Calculated properties

r2SCAN predicts that LaAuAl2 in Cmcm has a Drude plasma frequency of 3.20 eV, a root-mean-square Fermi velocity of 6.23 ×10⁵ m/s, a ρ0 × λ of 32.4 ×10⁻¹⁶ Ω m², a lowest plasma frequency ωp of 3.14 eV, a largest principal value of ωp of 3.28 eV and a resistivity–mean free path product along the best axis of 30.9 ×10⁻¹⁶ Ω m². r2SCAN gives HfTi2Fe3 in P4/mmm a D(EF) with spin-orbit interaction of 0.22 per eV per atom and a binding energy per atom relative to free atoms (SOC included) of 5.02 eV per atom. r2SCAN gives the europium uranium nitride EuU4N5 in R-3m a theoretical band gap in the presence of spin-orbit coupling of 0.00 eV. r2SCAN+rVV10 gives Sn2In2Te5 in P-3m1 a theoretical energy band gap of 0.00 eV. r2SCAN+rVV10 predicts that BiInO3 (010) on a Ba2BiSbO6 (11-20) substrate has an interfacial work of separation of 1.86 J m⁻², a minimum interfacial distance of 2.00 Å and an interface dipole (ID) of 0.271 eV. r2SCAN with HSE06 band edges gives the point defect Mg_Al in Al4CO4 in Cmc2_1 (4a site at (0, 0.06, 0)) (remark: further charges may be stable) a photoluminescence linewidth at room temperature for recombination of a conduction-band electron with the defect in charge state 0 of 0.65 eV. PBEsol+DMFT predicts that CrAsSe in Pca21 has a largest local d moment surviving at long times in the paramagnet of 3.244 μ_B and a largest equal-time local magnetic moment of any d shell of 3.465 μ_B. HSE06 predicts that GeTe in R-3m has a theoretical band gap in the presence of spin-orbit coupling of 0.00 eV. When GeTe (distorted rock salt, R3m) is measured, the band gap is 0.6 eV. r2SCAN+SOC predicts that Ga2TeSe4 in I4/m has an undoped electrical conductivity over relaxation time at 900 K of 0.00026 ×10¹⁸ per Ω m s. PBEsol predicts that the (101) face of Ca-Ta-Ir compound CaTaIr in P4/nmm (thickness t = 15.0 Å) has a near-Fermi-level density of states (DOS, window half-width ≈ 0.2 eV) of 0.833 states/eV per atom. r2SCAN predicts that a-Ca70Zr20La10 (remark: a learned potential made the glass; the alloy has partly unmixed; some cells are partly ordered) has a specific mass of 2.58 g cm⁻³. r2SCAN gives AgFr3PRb2Sb in R3m (at the lattice parameters of Fr3K2AgSbP) a harmonic average of the effective mass of holes over crystal directions of 1.021 mₑ. a hybrid's calculation of manganese's light (HSE06 ΔSCF on r2SCAN+U's structure, scaled to measurement) gives the cadmium zinc sulfide CdZn2S3 in Cmc2_1 (ion: Mn2+, site: Zn) a photon energy of Mn(II) emission of 2.14 eV. r2SCAN predicts that YMo6Se4S4 in P1 has a cell volume per atom of 19.8 A^3/atom. r2SCAN gives the Ti-Co-Ni compound Ti5CoNi4 in P4/mmm a CIE L* of 71, a CIELAB a* (+ red, − green) of -1, a CIE b* of -8 and a metric chroma C*ab of 8. r2SCAN gives BiVO4 in Pnna (remark: elastically unstable) a C11 of 104 GPa, a C12 of 44.5 GPa, a C13 of 31.8 GPa, a C22 of 168 GPa, a C23 of 79.8 GPa and a C33 of 115 GPa. HSE06 predicts that a nearest-neighbor Al_Zn–H_i pair in zinc blende SZn in F-43m (remark: shallow levels aren't counted) has a maximum stable defect charge q of 2 e and a lowest stable charge state of 0 e. r2SCAN gives ScTaRu in I4/mmm a mean imaginary part of the interband dielectric function from 800 to 2500 nm of 27. r2SCAN gives the calcium iridium zinc germanide Ca2Ir2ZnGe3 in Cm a Drude plasma frequency of 4.09 eV, a root-mean-square Fermi velocity of 5.39 ×10⁵ m/s, a ρ0 × λ of 16.6 ×10⁻¹⁶ Ω m², a lowest plasma frequency ωp of 3.09 eV, a largest principal value of ωp of 5.41 eV and a resistivity–mean free path product along the best axis of 10.1 ×10⁻¹⁶ Ω m². r2SCAN predicts that the Y-Cu compound YCu2 in Imma has an E_form of -0.24 eV per atom. r2SCAN+rVV10 predicts that C40 Si2V has an E_form of -0.49 eV per atom. In the lab, it shows a formation enthalpy of -125.6 kJ/mol, or -0.4339 eV/atom (hexagonal). r2SCAN+rVV10 gives SrAuNpTe3 in Cmcm a cohesion energy of 4.29 eV per atom and a volumetric mass density of 8.05 g cm⁻³. r2SCAN gives C14NaO10Ta3Ti17 in P-3m1 a mean surface energy of the equilibrium morphology of 0.53 J m⁻², an area fraction of the dominant facet family in the Wulff shape of 73 %, a flatness of the equilibrium crystal habit of 6.04, an elongation ratio of the Wulff shape of 1, a sphericity of the Wulff shape of 0.55 and an E_f of a 5 nm nanoparticle of -1.652 eV per atom. HSE06 predicts that MgO6SiTe in P4_2nm has a theoretical minimum direct energy gap of 3.77 eV, a theoretical band gap in the presence of spin-orbit coupling of 3.78 eV, a volumetric mass density of 5.30 g cm⁻³ and a formation energy with respect to competing phases of 106 meV/atom.